When C54 TiSi2 (space group Fddd) (at 12 GPa) is calculated with PBEsol, the lowest ω$_{opt}$(Γ) (< 0 if imaginary) is 205.2 cm-1, the direction-averaged CLTE at 300 K is 6.400 ppm/°C, the Grüneisen γ(300 K) is 1.437, the isobaric heat capacity at 300 K is 63.00 J/(mol K) and the entropy at 298.15 K is 54.93 J/(mol K). In the lab, TiSi2 (Fddd) at ambient pressure shows a linear thermal expansion coefficient of 12.5 10⁻⁶/K and a heat capacity of 65.5 J/(mol K) (298.15 K). In the lab, TiSi2 (orthorhombic, Fddd) at ambient pressure shows a standard entropy of 61.1 J/(mol K) (298 K).
We ran PET-OMAD-S (machine-learned potential) on AlB2-type VB2 (space group P6/mmm) and found that its direction-averaged CLTE at 300 K is 5.245 ppm/°C, its Grüneisen γ(300 K) is 1.347, its isobaric heat capacity at 300 K is 45.51 J/(mol K) and its entropy at 298.15 K is 32.01 J/(mol K). When it is measured, the linear thermal expansion coefficient is 7.6 10⁻⁶/K, the heat capacity is 48.6 J/(mol K) (hexagonal) and the standard entropy is 7.2 cal/(mol K) (298 K).
We ran PET-OMAD-S (machine-learned potential) on NaAlSi (space group P4/nmm) and found that its lowest ω$_{opt}$(Γ) (< 0 if imaginary) is 123.8 cm-1, its direction-averaged CLTE at 300 K is 21.13 ppm/°C, its basal-plane linear expansion coefficient α$_⊥$ at 300 K is 17.44 ppm/°C, its linear expansion coefficient α$_{∥c}$ at 300 K is 28.51 ppm/°C, its Grüneisen γ(300 K) is 1.292 and its isobaric heat capacity at 300 K is 69.81 J/(mol K).
We ran r²SCAN, harmonic on TmIr$_3$B$_2$ (space group P6/mmm) and found that its ω$_{upper}$/ω$_{lower}$ of the lowest phonon gap (r2SCAN, 1 if none) is 1, its zero-point energy E$_{ZP}$ from r2SCAN phonons is 43.8 meV per atom and its vibrational contribution to the entropy at 298 K using the r²SCAN functional is 193.8 J/(mol K).
We ran LDA on bcc Ba and found that its direction-averaged CLTE at 300 K is 13.07 ppm/°C, its Grüneisen γ(300 K) is 0.500, its isobaric heat capacity at 300 K is 25.84 J/(mol K) and its entropy at 298.15 K is 62.30 J/(mol K). As measured, it has a linear thermal expansion coefficient of 18 10⁻⁶/K (273 to 373 K), a Grüneisen parameter of 0.9 (bcc), a heat capacity of 28.1 J/(mol K) (298.15 K, evaluated compilation) and a standard entropy of 62.8 J/(mol K) (bcc, 298 K).
When ordered ScIn$_{0.5}$Al$_{0.5}$ (space group Fm$\bar{3}$m) is calculated with a learned potential, quasi-harmonic to first order, at constant pressure, on a structure that the potential relaxed and DFT didn't, the constant-pressure heat capacity at 300 K from a machine-learning potential is 47.8 J/(mol K).
We ran PET-OMAD-S (machine-learned potential) on 4H-ZnS and found that its lowest ω$_{opt}$(Γ) (< 0 if imaginary) is 55.92 cm-1, its direction-averaged CLTE at 300 K is 6.777 ppm/°C, its basal-plane linear expansion coefficient α$_⊥$ at 300 K is 6.753 ppm/°C, its linear expansion coefficient α$_{∥c}$ at 300 K is 6.825 ppm/°C, its Grüneisen γ(300 K) is 0.794 and its isobaric heat capacity at 300 K is 45.24 J/(mol K). Measurements on ZnS (hexagonal, P63mc) find a linear thermal expansion coefficient of 6.5 10⁻⁶/K (in the basal plane) and a linear thermal expansion coefficient of 4.6 10⁻⁶/K (along c). Measurements on ZnS (phase not stated) find a Grüneisen parameter of 0.63 (298 K). Measurements on ZnS (sphalerite, F-43m) find a heat capacity of 46.12 J/(mol K). Measurements on ZnS (zincblende, F-43m) find a linear thermal expansion coefficient of 6.36 10⁻⁶/K (300 K).
We ran PBEsol on Ta3V (space group Fm-3m) and found that its direction-averaged CLTE at 300 K is 7.188 ppm/°C, its Grüneisen γ(300 K) is 1.750, its isobaric heat capacity at 300 K is 101.20 J/(mol K) and its entropy at 298.15 K is 154.52 J/(mol K).